First-principles data

Formula; Symmetry; System; Functional; Remark; Result; measured
GaFeO3; P63/mmc; -; SCAN; -; highest spin moment of any atom 4.177 μB; GaFeO3 (Pna21): ordered moment = 3.9 μB (for Fe, Fe1 site)
NiPdPt2; R-3m; -; r2SCAN meta-GGA; -; "site-projected magnetic moment of Ni 1.13 μB; site-projected magnetic moment of Pd 0.32 μB; site-projected magnetic moment of Pt 0.28 μB"; -
Mg2ZrIr; F-43m; -; r2SCAN meta-GGA; -; "plasma frequency ωp 2.89 eV; Fermi velocity vF (rms) 2.03 ×10⁵ m/s; electrical resistivity times electron MFP 14.6 ×10⁻¹⁶ Ω m²; charge-current spin polarization Pj -17 %"; -
In2AuAg2Pd2; C2/m; -; r2SCAN meta-GGA; -; "unscreened intraband plasma energy 6.80 eV; unscreened plasma energy (minimum over polarisation directions) 6.26 eV; −ε1/ε2 at 633 nm 1.1; solar absorptance αs (opaque) 27 %; visible light transmission (VLT) through a 10 nm film 36 %; hyperbolic bandwidth 0.00 eV"; -
Cu9Ca2Sr; R-3m; under biaxial strain of -3% in the (0001) plane, other dimensions fixed; r2SCAN meta-GGA; doubtful; E(ε) − E(0) 18.29 meV per atom; -
Pt3Si(11-1) surface; C2/m; outermost layer Pt, subsurface PtSi; r2SCAN meta-GGA; -; E_vac − EF 5.31 eV; -
pyrite-type MnTe2(210) surface; Pa-3; outermost layer half a plane of Mn, subsurface Te; r²SCAN+rVV10; -; E_vac − EF 5.28 eV; -
CrNa2Br4; C2/m; -; r²SCAN+U+rVV10; -; "energy above the convex hull 16 meV per atom; ρ 3.59 g/cm3"; -
Hf4CS5; C2/m; -; r2SCAN meta-GGA; -; bulk modulus 88 GPa; -
C28H40O2; P-1; -; r²SCAN+rVV10; -; "mean C Bader volume 9.3 Å3; mean H Bader volume 6.7 Å3; mean O Bader volume 15.8 Å3"; -
gallium selenide (0001) [P-6m2] covered by CuAu3(111) [Pm-3m]; -; -; r²SCAN+rVV10; this method failed a lab check: work of separation; separation work 0.53 J m⁻²; -
Ga2Sr3O6(103) surface; I4/mmm; outermost layer 2 O, subsurface Ga and Sr, from the bulk band edges; r2SCAN meta-GGA; -; surface IP 4.88 eV; -
Nb3TaZr; Cmcm; -; r2SCAN meta-GGA; -; "interband part of Im ε(ω) at a photon energy of 0.5 eV 117; interband part of Im ε(ω) at a photon energy of 0.75 eV 40; interband part of Im ε(ω) at a photon energy of 1 eV 24; interband part of Im ε(ω) at a photon energy of 1.25 eV 19; interband part of Im ε(ω) at a photon energy of 1.5 eV 14; interband part of Im ε(ω) at a photon energy of 2 eV 11"; -
ZnK2Br4; P21; -; r²SCAN and r²SCAN+rVV10; -; "maximum Pockels coefficient r_max 3.08 pm/V; (n³r)_max 14.4 pm/V; maximum electro-optic figure of merit n³r/ε (ε along the field) 1.70 pm/V"; -
In3RuY2(10-10) surface; P63/mmc; t_film = 5.0 Å; r²SCAN+SOC; doubtful: it includes the strain energy of another functional's geometry; surface formation energy 1.06 J m⁻²; -
NiPbRb2F6; Fm-3m; -; HSE06 hybrid DFT; -; "theoretical direct band gap 5.71 eV; theoretical band gap with SOC 5.11 eV"; -
epsilon-Ti2N; P42/mnm; -1% biaxial strain in the (110) plane; DFT (PBEsol); -; lowest zone-centre optic mode frequency (negative when imaginary) 72.95 1/cm; -
VCuSrTe3; P21/m; -; r²SCAN+rVV10; -; "magnetisation μ0M 0.15 T; Fermi-level spin polarization 75 %"; -
YZrCu; P4/nmm; -; r2SCAN meta-GGA; -; "real dielectric function ε1(633 nm) -6.3; imaginary relative permittivity (2nk) at 633 nm 22"; -
W2CaSrO8; I-4; -; DFT (PBEsol); doubtful; conduction-band effective mass 3.41 m₀; -
BaTeS3; Pnma; Ba-site Pb, 1-in-8 replacement; HSE06 hybrid DFT; -; "theoretical maximum bandgap in the neighbourhood of the Fermi energy 2.727 eV; theoretical energy gap between occupied and unoccupied states 2.727 eV"; -
VZrNb16; C2/m; -; r2SCAN meta-GGA; -; "DOS near EF (about ±0.4 eV) 1.417 states/eV per atom; formation energy referenced to the I4/mmm phases of Nb8V and Nb8Zr 12.96 meV per atom"; -
SnAlAu2; R-3m; -; r2SCAN meta-GGA; -; N(EF) 0.32 per eV per atom; -
CoPbHBP2O9; P-1; -; r²SCAN+U; -; "absolute value of eQV_zz/h at the boron nucleus 0.465 MHz; highest NQR transition frequency for B 0.250 MHz"; -
CsLiWO4; Cc; -; r2SCAN meta-GGA; -; "energy above the convex hull 0.0 meV per atom; cohesive energy per atom 5.51 eV atom⁻¹; ρ 4.48 g/cm3; formation energy with SOC -2.418 eV atom⁻¹"; -
V2Sr2BaO8(0001) surface; R-3m; outermost layer Sr, subsurface 3 O, from the bulk band edges; r2SCAN meta-GGA; -; E_vac − E_CBM 0.97 eV; -
BPI3Br3; Pnma; -; r²SCAN+rVV10; -; "energy above the convex hull 0.0 meV per atom; cohesive energy per atom 2.68 eV atom⁻¹; ρ 4.14 g/cm3; formation energy with SOC -0.349 eV atom⁻¹"; -
SrZn2F6; P-31m; -; r2SCAN meta-GGA; -; "shear modulus 26.4 GPa; Young's modulus E 70.9 GPa; Poisson ratio 0.34; ρ 4.34 g/cm3; bulk modulus under hydrostatic loading 73.6 GPa; universal anisotropic index 1.3"; -
ZnCoPu2O8; Cmmm; -; r²SCAN+U; -; "average Bader charge of Zn 1.43 e; average Bader charge of Co 1.49 e; average Bader charge of Pu 2.71 e; average Bader charge of O -1.04 e"; -
GaNaP; C2/m; -; HSE06 hybrid DFT; -; theoretical VBM–CBM gap 1.05 eV; -
Nb10Si7; P-31m; (0001) surface, ending in half a plane of Nb2Si over 3 Si; r2SCAN meta-GGA; -; surface formation energy 2.17 J m⁻²; -
HgBa2S3; Pnma; at a temperature of 300 K; r²SCAN+rVV10; -; "median heat-carrier MFP 32 nm; κ-weighted median phonon speed 1.8 km s⁻¹; median relaxation time of heat-carrying phonons 15 ps"; -